DFT results

* Y2Pt4AlSi3 (P-4m2): r2SCAN Fermi-level DOS projected onto Y 4d orbitals (per eV per Y atom) 0.71, Fermi-level DOS projected onto Pt 5d orbitals (per eV per Pt atom) 0.36, Fermi-level DOS projected onto Al 3p orbitals (per eV per Al atom) 0.35, Fermi-level DOS projected onto Si 3p orbitals (per eV per Si atom) 0.36
* K2NaPu3O12 (R-3m): HSE06 calculated bandgap 2.5 eV
* Ni2RhIr (Pmm2): r2SCAN N(E_F) 1.15 per eV per atom
* NpOBr4 (I4/m): r2SCAN+rVV10 total magnetic moment per atom 0.0 μ_B/atom
* YV2Al4 (I4/mmm): r2SCAN d(log moment)/d(log volume) 1.73, bulk modulus 102 GPa
* Hf2TiNi2Pd2As4 (Pm), holes in the valence band: r2SCAN + spin-orbit coupling (remark: The undoped crystal's own electrons and holes change the coefficient by 10 μV/K or more up to 10²⁰ per cm³ at 300 K, up to 10²¹ at 600 K and up to 10²¹ at 900 K, and the second set's often at heavier doping and lower temperature too. Those values, of which some even have their sign reversed, hang on the overlap, and on giving electrons and holes the same relaxation time. r2SCAN can close a real gap. HSE06 gives these bands no gap) peak relaxation-time-normalized power factor at 300 K 5.4 ×10¹⁰ W/(m K² s), peak relaxation-time-normalized power factor at 600 K 5.5 ×10¹⁰ W/(m K² s), peak relaxation-time-normalized power factor at 900 K 3.1 ×10¹⁰ W/(m K² s)
* beta-tin difluoride (P212121): r2SCAN high-frequency relative permittivity 3.24, ionic dielectric constant ε_ion 10.3, optical refractive index 1.80, n_max − n_min 0.022, reflectance in the transparent region below the gap 0.082, electronic polarizability α_e 5.59 Å³ per formula unit
* Ba2YInSe5 (Cmc21), on the r2SCAN+rVV10 structure: an optimally tuned hybrid with spin-orbit coupling calculated E_g (direct) 2.52 eV; vs measured: band gap = 2.31 eV (powder, diffuse reflectance)
* Ti2TaP2 (P4/mbm): r2SCAN small-sphere absorption in water over the 400–700 nm range 16 μm²/μm³, small-sphere absorption in water over the 700–1350 nm range 4.6 μm²/μm³
* Na2SrSn4 (C2/c): r2SCAN N(E_F) 0.081 per eV per atom
* SrSiF (R-3m): r2SCAN Sr root mean square displacement (1D RMSD) at 298 K 0.087 Å, Si root mean square displacement (1D RMSD) at 298 K 0.083 Å, F root mean square displacement (1D RMSD) at 298 K 0.103 Å
* Ac2Lu2TeS5 (Amm2): HSE06 calculated bandgap 0.9 eV
* Mg5Rh2ZnIn2 (P4/mbm): r2SCAN reflectance at 450 nm 62 %, reflectance at 550 nm 68 %, reflectance at 633 nm 69 %, reflectance at 650 nm 70 %
* CeIr3B2 (P6/mmm): r2SCAN color coordinate L* 78, CIELAB a* 1, yellowness (b*) 3
* Ru2Ni2Cu3 (11-20) surface (R3m), film thickness 3.9 Å: HISS (remark: doubtful: it includes the strain energy of another functional's geometry) surface energy 1.3 J m-2
* Cd3ZnS3Te (R3m), (11-20) surface, 12.4 Å film: r2SCAN (remark: doubtful: it includes the strain energy of another functional's geometry) surface energy 0.7 J m-2